First-principles data

- L12 PtNi3 in Pm-3m, at 4 GPa: MEAM (force field) (remark: without LO-TO splitting) highest-frequency Γ mode without LO–TO splitting 289 cm⁻¹
- hexagonal close-packed Lu, at p = 0.5 GPa: PET-OMAD-S (machine-learned potential) (remark: without LO-TO splitting) highest-frequency Γ mode without LO–TO splitting 114 cm⁻¹
- tetragonal TiAg3 in P4/mmm: PBEsol (remark: without LO-TO splitting) highest-frequency Γ mode without LO–TO splitting 225 cm⁻¹
- monoclinic Bi2ZnPdO6 in P21/c: PBEsol (remark: without LO-TO splitting) highest-frequency Γ mode without LO–TO splitting 564 cm⁻¹
- trigonal PtCu2Al in P-3m1: EAM (force field) (remark: without LO-TO splitting) highest-frequency Γ mode without LO–TO splitting 279 cm⁻¹
- trigonal HfSiC2 in P3m1: SevenNet-0 (machine-learned potential) (remark: without LO-TO splitting) highest-frequency Γ mode without LO–TO splitting 787 cm⁻¹
- hawleyite (CdS): PBEsol (remark: without LO-TO splitting) highest-frequency Γ mode without LO–TO splitting 232 cm⁻¹; vs experiment: CdS (F-43m): highest zone-centre phonon 246 cm⁻¹ (film, 4.1 nm, 100 K, in situ resonant Raman)
- tetragonal Pt2Si in I4/mmm, at p = 6 GPa: RPBE (remark: without LO-TO splitting) highest-frequency Γ mode without LO–TO splitting 337 cm⁻¹
- monoclinic Be2P2O7 in C2/m: r2SCAN+rVV10 (remark: without LO-TO splitting) highest-frequency Γ mode without LO–TO splitting 1226 cm⁻¹
- cubic K2LiAlF6 in Fm-3m: r2SCAN (remark: without LO-TO splitting) highest-frequency Γ mode without LO–TO splitting 572 cm⁻¹
- hexagonal close-packed Y: PBEsol (remark: without LO-TO splitting) highest-frequency Γ mode without LO–TO splitting 156 cm⁻¹
- tetragonal K3BC2N2 in I4/mmm: r2SCAN+rVV10 (remark: without LO-TO splitting) highest-frequency Γ mode without LO–TO splitting 1882 cm⁻¹
- rock-salt ZrN in Fm-3m: PBEsol (remark: without LO-TO splitting) highest-frequency Γ mode without LO–TO splitting 501 cm⁻¹
- hexagonal diamond Si in P63/mmc, +2.25% shear strain between [1-100] and [11-20]: PBEsol (remark: without LO-TO splitting) highest-frequency Γ mode without LO–TO splitting 504 cm⁻¹; vs experiment: unstrained Si (4-layer polytype, P63/mmc): highest zone-centre phonon 516 cm⁻¹ (powder, Raman at room temperature)
- orthorhombic BaSrHf2O6 in Imm2: r2SCAN (remark: without LO-TO splitting) highest-frequency Γ mode without LO–TO splitting 817 cm⁻¹
- rock-salt LaS in Fm-3m: PET-OMat-S (machine-learned potential) (remark: without LO-TO splitting) highest-frequency Γ mode without LO–TO splitting 251 cm⁻¹
- hexagonal AgCu2Al in P-6m2: PET-OMat-S (machine-learned potential) (remark: without LO-TO splitting) highest-frequency Γ mode without LO–TO splitting 251 cm⁻¹
- tetragonal Ag3CuS2 in I41/amd: r2SCAN (remark: without LO-TO splitting) highest-frequency Γ mode without LO–TO splitting 376 cm⁻¹
- Cu3Au-type PdCu3, +1.6% biaxial strain parallel to (001): MEAM (force field) (remark: without LO-TO splitting) highest-frequency Γ mode without LO–TO splitting 211 cm⁻¹
- trigonal TaNbC2 in P-3m1: r2SCAN (remark: without LO-TO splitting) highest-frequency Γ mode without LO–TO splitting 619 cm⁻¹
- rhombohedral K2ScReO6 in R-3m: r2SCAN (remark: without LO-TO splitting) highest-frequency Γ mode without LO–TO splitting 911 cm⁻¹
- trigonal BaMg2Sb2 in P-3m1: PBEsol (remark: without LO-TO splitting) highest-frequency Γ mode without LO–TO splitting 237 cm⁻¹
- hexagonal HfVNb2N4 in P-6m2: PBEsol (remark: without LO-TO splitting) highest-frequency Γ mode without LO–TO splitting 671 cm⁻¹
- rock-salt SrO, at p = 12 GPa: PBEsol (remark: without LO-TO splitting) highest-frequency Γ mode without LO–TO splitting 268 cm⁻¹; vs experiment: SrO (Fm-3m) at ambient pressure: highest zone-centre phonon 227 cm⁻¹ (infrared dielectric response)
- orthorhombic Al3AsSb2 in Imm2: PET-OMat-S (machine-learned potential) (remark: without LO-TO splitting) highest-frequency Γ mode without LO–TO splitting 333 cm⁻¹
- B2 AuZn in Pm-3m: PBEsol (remark: without LO-TO splitting) highest-frequency Γ mode without LO–TO splitting 144 cm⁻¹
- tetragonal CdZnS2 in P-4m2: PBEsol (remark: without LO-TO splitting) highest-frequency Γ mode without LO–TO splitting 307 cm⁻¹
- half-Heusler ScNiSb in F-43m, at p = 7.5 GPa: PBEsol (remark: without LO-TO splitting) highest-frequency Γ mode without LO–TO splitting 274 cm⁻¹
- monoclinic In2Te2BrCl in Pm: r2SCAN+rVV10 (remark: without LO-TO splitting) highest-frequency Γ mode without LO–TO splitting 335 cm⁻¹
- dolomite-type SrSn(BO3)2: r2SCAN (remark: without LO-TO splitting) highest-frequency Γ mode without LO–TO splitting 1241 cm⁻¹
- NiAs-type ScTe in P63/mmc, -1.2% uniaxial strain along [0001]: MACE-MPA-0 (machine-learned potential) (remark: without LO-TO splitting) highest-frequency Γ mode without LO–TO splitting 184 cm⁻¹
- trigonal LiV2ReO9 in P-3m1: r2SCAN (remark: without LO-TO splitting) highest-frequency Γ mode without LO–TO splitting 1090 cm⁻¹